Simulation summary

Task: estimate the hybrid DFT (HSE06) result for Li$_{7}$In (P$\bar{1}$).
Answer: θ$_{D}$^el 282.5 K

Task: estimate the DFT (r2SCAN) result for NbN (Fm-3m).
Answer: θ$_{D}$^el 594.1 K
In the lab, NbN (Fm-3m) shows a Debye temperature of 363 K (calorimetric, heat capacity).

Q: What does DFT (PBEsol) give for NbPb$_{2}$ (Fddd)?
A: The θ$_{D}$^el is 224.6 K.

Q: What does DFT (PBEsol) give for ScTiTaO6 (P-31c)?
A: The θ$_{D}$^el is 576.1 K.

Q: What does DFT (PBEsol) give for MnPtSn (F-43m) (on the lattice of UPtSn)?
A: The θ$_{D}$^el is 186.5 K.

Q: What does SevenNet-l3i5 (machine-learned potential) give for Mg2Cd3AgCu2 (C222)?
A: The θ$_{D}$^el is 164.7 K.

Task: estimate the DFT (r2SCAN) result for CaLaZnSbO$_{6}$ (Cm).
Answer: θ$_{D}$^el 428.4 K

Q: What does DFT (PBEsol) give for MgZnSe$_{2}$ (Pmn2$_{1}$)?
A: The θ$_{D}$^el is 252.1 K.